Crystal	Symmetry	expt.	Functional	Remark	E_f [eV/atom]
CaAuZnAl2	I4mm	-	r2SCAN meta-GGA	-	-0.53
orthorhombic K₂BO₃H	Pnma	-	r2SCAN meta-GGA	-	-2.04
monoclinic Hf₄Sc₆C₈Sb	P2/m	-	r2SCAN meta-GGA	-	-0.86
cubic NbPt₇ intermetallic	Fm-3m	-	TM	-	-0.29
monoclinic lanthanum yttrium selenide (La₇YSe₁₂)	C2	-	HSE06 hybrid DFT	-	-2.22
tetragonal yttrium manganese silicide (YMn₂Si₂)	I4/mmm	-	DFT (PBEsol)	-	-0.67
triclinic zirconium selenide (Zr₃Se₅)	P-1	-	r2SCAN+rVV10	-	-1.60
monoclinic indium gallium sulfide (In₅GaS₆)	P2₁/m	-	r2SCAN meta-GGA	-	-0.64
monoclinic zirconium titanium selenide (ZrTiSe₃)	C2/m	-	r2SCAN meta-GGA	-	-1.41
α-zinc phosphide	P4₂/nmc	formation enthalpy = -159 kJ/mol (tetragonal, 298 K)	r2SCAN meta-GGA	-	-0.28
hexagonal BaMgBe₄ intermetallic	P6/mmm	-	DFT (PBEsol)	-	0.33
tetragonal barium tantalum phosphide (BaTa₂P₂)	I4/mmm	-	r2SCAN+SOC	-	-0.91
tetragonal magnesium vanadium oxide (Mg₂V₅O₈)	P4₂/mmc	-	r2SCAN+U	-	-2.43
Ru3CoPtNi	P4mm	-	DFT (PBEsol)	-	0.15
hexagonal Nb₂Mn₃Co intermetallic	P6₃/mmc	-	r2SCAN meta-GGA	-	-0.08
orthorhombic InO₂H	Pnnm	-	r2SCAN meta-GGA	-	-1.56
trigonal SnTi₂SSe₅	P3m1	-	rVV10	-	-0.84
triclinic MnPd₃Au₆ intermetallic	P-1	-	r2SCAN meta-GGA	-	-0.18
tetragonal Ir₄PtGa₅ intermetallic	P4/mmm	-	r2SCAN meta-GGA	-	-0.45
orthorhombic PbCs₂BrCl₂I	Imm2	-	r2SCAN meta-GGA	-	-1.77
orthorhombic calcium thulium sulfide (CaTm₂S₄)	Pnma	-	r2SCAN meta-GGA	-	-2.44
orthorhombic Mo₂AlRh intermetallic	Pmm2	-	HSE06 hybrid DFT	doubtful: it includes the strain energy of another functional's geometry	-0.21
cubic cobalt disulfide (CoS₂)	Pa-3	formation enthalpy = -153.1 kJ/mol (298 K)	optB86b-vdW	-	-0.47
tetragonal Ti₅NbNi₄ intermetallic	P4/mmm	-	r2SCAN meta-GGA	-	-0.26